Task: estimate the r²SCAN result for KCoVSe3 (space group P2_1/m).
Answer: energy above hull 9 meV/atom, cohesive energy 3.88 eV/atom and density 4.56 g/cm³

Task: estimate the r2SCAN with HSE06 band edges result for Al on Zr's site in KCuZrSe3 (space group Cmcm) (in the growth that favours it most).
Answer: formation energy with Fermi level at valence band top (charge 0) 1.15 eV and formation energy with Fermi level at valence band top (charge -1) 1.15 eV

Q: What does PBEsol give for BaInGe (space group C2/m)?
A: The formation energy is -0.56 eV per atom.

Task: estimate the r2SCAN+U result for Ba2FeInO5 (space group Cmc21).
Answer: distance to the next valence band of its spin 0.00 eV

Task: estimate the r²SCAN result for LaZrSbO6 (space group P312).
Answer: electron density of states mass 0.62 m_e, effective density of conduction states at 300 K 1.2e+19 per cm³, distance to the next conduction band 1.63 eV, hole mass 6.8 m_e, hole density of states mass 16 m_e and effective density of valence states at 300 K 1.6e+21 per cm³

Q: What does r²SCAN give for Sc4C2P (space group Cmcm) (remark: metallic, and in good metals electrons carry most of the heat)?
A: The bulk over shear modulus is 1.49, the longitudinal sound speed is 8.20 km/s, the transverse sound speed is 4.88 km/s, the mean sound speed is 5.41 km/s, the Debye temperature is 643 K and the minimum lattice thermal conductivity is 1.6 W/(m K).

Task: estimate the HSE06+D3 result for antimony oxysulfide (space group P-1).
Answer: volume 20.7 Å³ per atom
Experimentally, Sb2OS2 (P-1) has a volume of 21.36 Å³/atom (diffraction).

Task: estimate the HSE06 + SOC result for BaSr2As4 (space group Fdd2).
Answer: undoped Seebeck coefficient (a, 600 K) -648 μV/K, undoped Seebeck coefficient (a, 900 K) -443 μV/K, undoped Seebeck coefficient (b, 600 K) -572 μV/K, undoped Seebeck coefficient (b, 900 K) -472 μV/K, undoped Seebeck coefficient (c, 600 K) -125 μV/K and undoped Seebeck coefficient (c, 900 K) -227 μV/K

Task: estimate the r2SCAN with HSE06 band edges result for N_Sn in zirconium nickel tin half-Heusler (growth conditions most conducive to defect formation) (remark: further charges may be stable).
Answer: formation energy with Fermi level at valence band top (charge +1) 5.36 eV and formation energy with Fermi level at valence band top (charge 0) 5.64 eV

Task: estimate the PBEsol result for Nb3Ti3Ge2Si (space group P-62m).
Answer: lowest optical phonon at the zone centre (negative if imaginary) 133.7 cm⁻¹

Task: estimate the HSEsol result for CdSnS2 (space group P4/mmm) (in the unit cell of CdPbS2).
Answer: calculated band gap 0.00 eV

Task: estimate the r²SCAN result for the (0001) surface of Bi2Nb3S6 (space group P63/mcm) (ending in 3 S over 3 Nb and, on the other side, ending in 2 Bi over 3 S).
Answer: mean surface energy 0.40 J/m² and mean tensile surface stress averaged over directions -0.3 N/m